Simulation summary

DFT-r2SCAN run on monoclinic Ti6AuAl5 (P2/m) finished: bulk modulus K = 122 GPa
DFT-r2SCAN run on hexagonal chromium dinitride (P-6m2) finished: bulk modulus K = 347 GPa [measured: CrN2 (P63/mmc): bulk modulus 286 GPa (in situ high-pressure X-ray diffraction)]
DFT-r2SCAN run on orthorhombic Sr2Au3Cd5 (Cmc2_1) finished: bulk modulus K = 57 GPa
DFT-r2SCAN run on hexagonal Zr4SnC2Se (P-6m2) finished: bulk modulus K = 144 GPa